Calculated properties

PET-OMat-S (machine-learned potential) predicts that cristobalite-like boron orthophosphate (+1% (001) biaxial strain) has a volume of 11.2 Å^3/atom. In experiments on unstrained BPO4 (I-4), the volume is 10.38 Å³/atom (diffraction).
PET-OMat-S+D3(BJ) (machine-learned potential) predicts that Sb4Se3S3 (P2/m) has a volume of 25.2 Å^3/atom.
r2SCAN+rVV10 gives MgSO3·5H2O (Cm) an enthalpy of formation of -1.31 eV per atom.
DFT (r2SCAN) predicts that ZrNiAs (P-62m) has a density of 8.04 g/cm³, an E_compound − E_competing phases of 88 meV/atom, an atomisation energy per atom of 5.28 eV per atom and a D(EF) of 0.83 per eV per atom.
HSE06@PBE gives cubic diamond (carbon) a calculated direct gap Eg,dir of 6.953 eV. Experimentally, it has a smallest direct gap of 7.06 eV (extrapolated to 0 K, by spectroscopic ellipsometry, on type IIa diamond, or 7.14 eV by another analysis of the spectra).
DFT (r2SCAN) predicts that EuSi2 (P6/mmm) has a compression modulus of 67 GPa.
DFT (PBEsol) predicts that PbFI (P4/nmm) has a c13 of 13.77 GPa, a c33 of 13.96 GPa, a c44 of 9.95 GPa, a Poisson's ratio (Voigt–Reuss–Hill average) of 0.246, a polycrystalline longitudinal elastic wave velocity vl of 2.199 km s⁻¹ and a transverse acoustic velocity vT in polycrystalline form of 1.276 km s⁻¹.
HSEsol gives Cs2Pt3Se5 (R-3m) a calculated energy gap of 1.95 eV.
DFT (PBE) predicts that a neutral vacancy on the Si sublattice (site 7 of 9) in GeSi9 (Cm) (supercell of 30 atoms) has a mean radial displacement of the defect's first coordination shell (positive outward) of -0.174 angstrom and a largest displacement of a host atom of 0.309 angstrom.
r2SCAN+rVV10 predicts that ScI3Cl2 (C2/m) has a calculated Eg (direct) of 0.72 eV.
DFT (PBEsol) gives WS3 (tungsten(VI) sulfide) (P6/mmm) (P = 2 GPa) a volume of 26.6 Å^3/atom.
DFT (r2SCAN) predicts that fluorite-type CoSi2 (Fm-3m) (+1.5% uniaxial strain along [001], other dimensions held) has a lowest q = 0 optical phonon frequency ν_opt (minus sign if imaginary) of 319.1 cm-1, a basal-plane resistivity due to electron-phonon scattering at 300 K of 9.557 micro-ohm cm, a ρc (phonon-limited, 300 K) of 9.222 micro-ohm cm, an electron-phonon coupling parameter of 0.397 and an electron mean free path at 300 K of 10.60 nm. Experiment gives unstrained CoSi2 (Fm-3m) a resistivity of 15 μΩ cm (single crystal, 298 K, high residual resistivity from defects). Experiment gives unstrained CoSi2 (fluorite, Fm-3m) a resistivity of 15 μΩ cm (298 K, approximate).
DFT (r2SCAN) predicts that Mn2Cr4SeS7 (R3m) has a net magnetic moment μ of 0.86 μ_B/atom. Experimentally, MnCr2S3.5Se0.5 (alloy, spinel, Fd-3m) has a saturation moment per atom of 0.457 μB (1.5 K, extrapolated to zero field).
DFT (r2SCAN) predicts that CuZn (P4/nmm) has a density of 8.54 g/cm³, an E_compound − E_competing phases of 42 meV/atom and a D(EF) of 0.24 per eV per atom. Measurements on CuZn (zhanghengite, Pm-3m) find a density of 8.32 g/cm³ (calculated from X-ray cell).
DFT (r2SCAN) predicts that LaRh2Ir3 (P6/mmm) has a volume of 17.5 Å^3/atom.
PET-OMat-S+D3(BJ) (machine-learned potential) predicts that a sheet of Bi2SSeTe (R3m) (3 layers) has a cleaving energy of 0.36 J/m².
hybrid DFT (HSE06) predicts that delafossite LuAgO2 (remark: without LO-TO splitting) has a top zone-centre optical mode of 620 cm-1.
r2SCAN+rVV10 predicts that Cs2CuGaCl6 (Fm-3m) has an enthalpy of formation of -1.66 eV per atom.
DFT (r2SCAN) gives YMn6Au3 (P4/mmm) an enthalpy of formation of -0.34 eV per atom.
DFT (r2SCAN) predicts that Sc2CoSi2 (C2/m) has a density of 4.24 g/cm³, an E_compound − E_competing phases of 2 meV/atom and an atomisation energy per atom of 5.24 eV per atom.
DFT (r2SCAN) predicts that LuZnGa (P63mc) has a density of 9.17 g/cm³, an E_compound − E_competing phases of -82 meV/atom, an atomisation energy per atom of 3.50 eV per atom and a D(EF) of 0.14 per eV per atom.
r2SCAN+rVV10 predicts that MnCoSi (P-3m1) has a highest magnetic moment on any atom of 3.08 μ_B, a saturation magnetization of 0.72 T, a magnitude of the spin polarisation P at the Fermi energy of 100 % and an energy change from FM to the most stable non-FM ordering of 25 meV per magnetic atom. Experimentally, MnCoSi (TiNiSi type, Pnma) has an ordered moment of 3 μB (for Mn, approximate).
r2SCAN+rVV10 predicts that RbKAuAs (Pmmn) has a calculated energy gap of 1.18 eV.
PBE+D3(BJ) gives a sheet of TiGePTe2 (R3m) (1 layer) a cleaving energy of 0.57 J/m².
rSCAN gives rocksalt lithium bromide (Fm-3m) a calculated energy gap of 5.79 eV. Experimentally, LiBr (Fm-3m) has a band gap of 7.6 eV (rock salt, mostly low-temperature values).
DFT (r2SCAN) gives monoclinic dysprosium sesquioxide (remark: 4f levels left out) a calculated energy gap of 4.59 eV. Experiment gives Dy2O3 (Ia-3) a band gap of 4.9 eV.
optB88-vdW gives Pt4Mn3Al (Im-3m) (remark: not the ground state) a net magnetic moment μ of 1.63 μ_B/atom.
derived from r2SCAN+U and from harmonic phonons (PBEsol) predicts that Rb2LiCrF6 (Fm-3m) has a volumetric heat capacity at 298 K (PBEsol, harmonic approximation) of 2.67 MJ/(m³·K).
a learned potential, quasi-harmonic to first order, on a structure that the potential relaxed and DFT didn't predicts that Al3Ge5Si2As2 (P-4m2) has an orientationally averaged coefficient of linear thermal expansion α at 300 K from a machine-learned interatomic potential of 4.1 10⁻⁶/K, an average linear CTE (300–1000 K, MLIP) of 4.8 10⁻⁶/K, an average Grüneisen parameter at 300 K from a machine-learning potential of 0.57, a MLIP-predicted isochoric thermal pressure coefficient at 300 K of 0.94 MPa/K, a MLIP-predicted coefficient of thermal expansion αa at 300 K of 4.2 10⁻⁶/K and a linear thermal expansion coefficient along the b axis at 300 K from a machine-learned potential of 4.2 10⁻⁶/K.
DFT (PBEsol) predicts that Ti2Rh2SnSb (I-42d) has a volume of 18.8 Å^3/atom.
PBEsol predicts that 20 nm of Si with 1×10²¹ cm⁻³ P on 1×10¹⁸ cm⁻³ B, after 0.0054 s at 1250 °C with 0.4 times the interstitials has a drive-in of 6.57 nm, an electrical sheet resistance of 211 Ω/sq, a slope of the dopant profile at the junction of 0.706 nm/decade and an active surface doping concentration of 41.8 10¹⁹ cm⁻³.
r2SCAN+U+rVV10 predicts that TlNbO3 (thallium metaniobate) (R-3) has an electron effective mass in the lightest direction of 1.06 m0, a largest principal value of the conduction-band effective mass tensor of 1.84 m0, a m*_DOS,e of 4.18 m0, an energy of the next band above the CBM at the same k-point, relative to the CBM of 0.33 eV, a smallest splitting between the lowest and next conduction bands near the conduction band minimum of 0.17 eV and an effective hole mass mh* along the direction of smallest mass of 0.61 m0.